{"compound": "delafossite PdCoO2", "space_group": "R-3m", "system": "+1.2% shear strain between [1-100] and [0001]", "method": "PBEsol+DMFT", "electronic heat capacity coefficient γ [mJ/(mol K²)]": 1.444, "experimental value": "unstrained PdCoO2 (R-3m): Sommerfeld coefficient = 1.28 mJ/(mol K²)"}
{"compound": "Ga3Ir4ZrY2", "space_group": "P-4m2", "method": "DFT (r2SCAN)", "energy above hull [meV/atom]": 65, "cohesive energy [eV/atom]": 5.94, "states at Fermi level [per eV per atom]": 0.44, "unenhanced Sommerfeld coefficient [mJ/(mol K²)]": 10.4, "density [g/cm³]": 11.01, "formation energy with spin-orbit coupling [eV/atom]": -0.833}
{"compound": "CuNiTe", "space_group": "F-43m", "system": "(001)-plane biaxial strain: -1%", "method": "PBEsol+DMFT", "electronic heat capacity coefficient γ [mJ/(mol K²)]": 4.359}
{"compound": "NiGeP3(010) slab", "space_group": "Cc", "system": "film 10.6 angstroms in thickness", "method": "PBEsol+DMFT", "electronic heat capacity coefficient γ [mJ/(mol K²)]": 3.320}
{"compound": "NiCo28", "space_group": "I-43m", "method": "DFT (r2SCAN)", "energy above hull [meV/atom]": 48, "cohesive energy [eV/atom]": 4.68, "states at Fermi level [per eV per atom]": 0.77, "unenhanced Sommerfeld coefficient [mJ/(mol K²)]": 52.8, "density [g/cm³]": 9.01}
{"compound": "Be2MgAs2", "space_group": "P-3m1", "method": "DFT-PBEsol", "lowest optical phonon at the zone centre (negative if imaginary) [cm⁻¹]": 96.80, "mean linear thermal expansion coefficient at 300 K [10⁻⁶/K]": 12.28, "thermal expansion coefficient across the c axis at 300 K [10⁻⁶/K]": 10.72, "thermal expansion coefficient along the c axis at 300 K [10⁻⁶/K]": 15.39, "mean Grüneisen parameter at 300 K": 1.321, "heat capacity at constant pressure at 300 K [J/(mol K)]": 107.80}
{"compound": "CuPt3Mg2Si4", "space_group": "P-4m2", "method": "DFT (r2SCAN)", "energy above hull [meV/atom]": 98, "cohesive energy [eV/atom]": 4.84, "states at Fermi level [per eV per atom]": 0.41, "unenhanced Sommerfeld coefficient [mJ/(mol K²)]": 9.8, "density [g/cm³]": 8.48, "formation energy with spin-orbit coupling [eV/atom]": -0.530}
{"compound": "MoNa3Br8", "space_group": "C222", "method": "r2SCAN+U+rVV10", "energy above hull [meV/atom]": 128, "states at Fermi level [per eV per atom]": 0.18, "unenhanced Sommerfeld coefficient [mJ/(mol K²)]": 5.0, "density [g/cm³]": 3.73}
{"compound": "Cu5Mg7Ca", "space_group": "Imm2", "method": "DFT (r2SCAN)", "energy above hull [meV/atom]": 50, "cohesive energy [eV/atom]": 2.64, "states at Fermi level [per eV per atom]": 0.38, "unenhanced Sommerfeld coefficient [mJ/(mol K²)]": 11.7, "density [g/cm³]": 3.80}
{"compound": "Pd3Mo2", "space_group": "I4/mmm", "method": "PBEsol+DMFT", "electronic heat capacity coefficient γ [mJ/(mol K²)]": 14.570}
{"compound": "CsCl-type PdCa", "space_group": "Pm-3m", "method": "DFT (r2SCAN)", "energy above hull [meV/atom]": 11, "cohesive energy [eV/atom]": 3.75, "states at Fermi level [per eV per atom]": 0.33, "unenhanced Sommerfeld coefficient [mJ/(mol K²)]": 1.54, "density [g/cm³]": 5.65}
{"compound": "vacancy-ordered double perovskite cesium hexaiodotellurate(IV) (Cs2TeI6)", "method": "r2SCAN+rVV10", "isochoric heat capacity (50 K) [J/(mol K)]": 166.5, "isochoric heat capacity (100 K) [J/(mol K)]": 204.3, "isochoric heat capacity (200 K) [J/(mol K)]": 218.7, "isochoric heat capacity (298 K) [J/(mol K)]": 222.3, "isochoric heat capacity (600 K) [J/(mol K)]": 224.1, "isochoric heat capacity (1000 K) [J/(mol K)]": 224.1}